Compound	Symmetry	Case	experiment	Theory	Remark	Result
orthorhombic ZrRuRhPt	Pmmm, No. 47	-	-	DFT-r2SCAN	-	states at Fermi level with spin-orbit coupling 0.87 per eV per atom; cohesive energy with spin-orbit coupling 6.23 eV/atom
pyrochlore Y2Ge2O7	Fd-3m	Al on Ge's site	-	r2SCAN with HSE06 band edges	further charges may be stable	transition level above valence band (0/-1) 0.98 eV; transition level below conduction band (0/-1) 4.21 eV
cubic Hf₃InB	Pm3̄m, No. 221	-	-	DFT-HSE06	-	lowest optical phonon at the zone centre (negative if imaginary) 118.8 cm⁻¹
triclinic La₂CuRuO₆	P1̄, No. 2	-	-	r2SCAN+U	-	field gradient Vzz (La) 11.6 ×10²¹ V/m²; field gradient's asymmetry (La) 0.91; quadrupole coupling size (La) 57.8 MHz; highest NQR line (La) 11.3 MHz; field gradient Vzz (Cu) -15.4 ×10²¹ V/m²; field gradient's asymmetry (Cu) 0.46
monoclinic TaSn₂S₄Se₂	Cm, No. 8	two-dimensional structure, 2 layers	-	rVV10	-	cleavage energy 0.37 J/m2
Cu2MgSe2	R-3m	-	-	DFT-r2SCAN	-	energy above hull 71 meV/atom; cohesive energy 3.53 eV/atom; density 5.71 g/cm³
tetragonal La₅MgCu₄	P4/mmm, No. 123	-	-	DFT-r2SCAN	-	states at the Fermi level per eV per atom of its element (La 5d) 1.13; states at the Fermi level per eV per atom of its element (La 4f) 0.12; states at the Fermi level per eV per atom of its element (Cu 3d) 0.13
orthorhombic ordered Mg₀.₂₅Zn₀.₇₅F₂	Immm, No. 71	-	-	r2SCAN+D4	-	calculated band gap 4.91 eV
triclinic Bi₂O(SO₄)₂	P1̄, No. 2	holes	-	r2SCAN with spin–orbit coupling	The holes are so heavy that they may hop rather than move in bands, which the calculation assumes	Seebeck coefficient at 300 K (doping 1e+18 per cm³) 703 μV/K; Seebeck coefficient at 300 K (doping 1e+19 per cm³) 505 μV/K; Seebeck coefficient at 300 K (doping 1e+20 per cm³) 307 μV/K; Seebeck coefficient at 300 K (doping 1e+21 per cm³) 120 μV/K
rhombohedral Bi₂NiAlO₆	R3, No. 146	-	-	r2SCAN+U	-	bulk over shear modulus 1.90; longitudinal sound speed 5.13 km/s; transverse sound speed 2.86 km/s; mean sound speed 3.18 km/s; Debye temperature 416 K; minimum lattice thermal conductivity 1.2 W/(m K)
orthorhombic AgGaTeS	Pna2₁, No. 33	-	-	DFT-HSE06	-	calculated least direct gap 1.85 eV
orthorhombic Ba₂CaF₆	Immm, No. 71	(001) facet, outermost layer a half-occupied layer of CaF₂, subsurface 2 F, from the bulk band edges	-	DFT-r2SCAN	-	surface electron affinity 0.20 eV
orthorhombic caesium hypophosphite	Pnma, No. 62	holes	-	r2SCAN with spin–orbit coupling	The holes are so heavy that they may hop rather than move in bands, which the calculation assumes	Seebeck coefficient at 300 K (doping 1e+18 per cm³) 761 μV/K; Seebeck coefficient at 300 K (doping 1e+19 per cm³) 562 μV/K; Seebeck coefficient at 300 K (doping 1e+20 per cm³) 364 μV/K; Seebeck coefficient at 300 K (doping 1e+21 per cm³) 164 μV/K
SrTiN₂(001) with a Mg(0001) overlayer	-	-	-	r2SCAN+rVV10 with HSE06 band edges	this method failed a lab check: a barrier's change between two metals on one substrate	electron barrier 0.22 eV; hole barrier 1.70 eV
TaMoGe2Si2	Amm2	-	-	DFT-HSE06	-	energy of formation -0.30 eV/atom
rock salt cerium monoarsenide	-	(100) facet	-	DFT-r2SCAN	-	work function 3.34 eV
tetragonal Y₂Cu₂In	P4/mbm, No. 127	-	-	DFT-r2SCAN	-	electron phonon coupling lambda 0.55; three lowest branches share of lambda 22 %; superconducting temperature 1.4 K; superconducting temperature anisotropic 1.6 K; superconducting temperature by McMillan's formula 1.6 K; superconducting temperature by Allen and Dynes formula 1.7 K
CaPdP2O7	Imma	-	-	DFT-r2SCAN	-	hole mass (along a) 0.32 m_e
triclinic Hf₂ZrSnS₈	P1, No. 1	at 0.5 GPa	-	r2SCAN+D3(BJ)	-	volume 22.3 Å³/atom
monoclinic C₂H₁₂Cl₆N₆Sn	C2/c, No. 15	-	volume = 14.21 Å³/atom (298 K, diffraction)	r2SCAN+rVV10	-	volume 13.3 Å³/atom
monoclinic ScHfPt₂GeAs	P2₁/m, No. 11	-	-	r2SCAN+D4	-	net moment 0.00 μB/atom
monoclinic V₂FePt₂	C2/m, No. 12	-	-	DFT-r2SCAN	-	site moments (V) 1.46 μB; site moments (Fe) -2.89 μB; site moments (Pt) -0.05 μB
orthorhombic SrAu₂SiTe₄	I222, No. 23	(010) facet, outermost layer AuTe₂, subsurface SrSi, from the bulk band edges	-	r2SCAN+rVV10	-	surface ionization energy 4.75 eV
trigonal SrGaGe₂	P3̄m1, No. 164	-	-	DFT-r2SCAN	-	reflectance (450 nm) 51 %; reflectance (550 nm) 47 %; reflectance (633 nm) 48 %; reflectance (650 nm) 49 %